Calculated properties

| Compound | Space group | Functional | Predicted energy of the 5d–4f luminescence of Ce³⁺ [eV] |
|---|---|---|---|
| GdPS4 (gadolinium orthothiophosphate) | I4_1/acd, No. 142 | an estimate of Ce³⁺'s light (PBEsol ΔSCF and a learned potential's force constants, scaled to measurement) | 2.58 |
| Be2O7SiY2 | P2_1, No. 4 | an estimate of Ce³⁺'s light (r2SCAN+U ΔSCF and a learned potential's force constants, scaled to measurement) | 2.91 |
| AlN3SiSr | Cc, No. 9 | an estimate of Ce³⁺'s light (PBEsol ΔSCF and a learned potential's force constants, scaled to measurement) | 2.53 |
| AlCaGeLaN4 | I-4, No. 82 | an estimate of Ce³⁺'s light (PBEsol ΔSCF and a learned potential's force constants, scaled to measurement) | 2.44 |